DFT results

The Cr 2p level in CrAsO4 (Pnma) (reference: chromium, in space group 229) was studied in DFT (r2SCAN), where its initial-state BE shift equals -1.03 eV. Within DFT (r2SCAN), Be2(BO3)F (R-3c) is found to have an average volume per atom of 10.1 Å³/atom. Measurements on it find a volume of 10.16 Å³/atom (153 K, diffraction). AuNa3S2 (R-3c) was studied in DFT (r2SCAN), where its one-dimensional r.m.s. amplitude of vibration of sodium atoms at 0 K equals 0.072 Å, its one-dimensional r.m.s. amplitude of vibration of gold atoms at 0 K equals 0.039 Å and its one-dimensional r.m.s. amplitude of vibration of sulfur atoms at 0 K equals 0.058 Å. Within r2SCAN+rVV10, C17H16N2O4S (P-1) is found to have a CBM effective mass of 4.20 m_0.